DFT results

orthorhombic YF3 [Pnma]; an estimate of Ce³⁺'s light (PBEsol ΔSCF and a learned potential's force constants, scaled to measurement); estimated energy of Ce³⁺'s 5d-4f emission 3.99 eV
triclinic AlSrLi3O4 [P1]; an estimate of Ce³⁺'s light (PBEsol ΔSCF and a learned potential's force constants, scaled to measurement); estimated energy of Ce³⁺'s 5d-4f emission 2.71 eV
cubic YSF [P213]; an estimate of Ce³⁺'s light (PBEsol ΔSCF and a learned potential's force constants, scaled to measurement); estimated energy of Ce³⁺'s 5d-4f emission 3.29 eV
alpha-Sr3P2O8; an estimate of Ce³⁺'s light (PBEsol ΔSCF and a learned potential's force constants, scaled to measurement); estimated energy of Ce³⁺'s 5d-4f emission 4.32 eV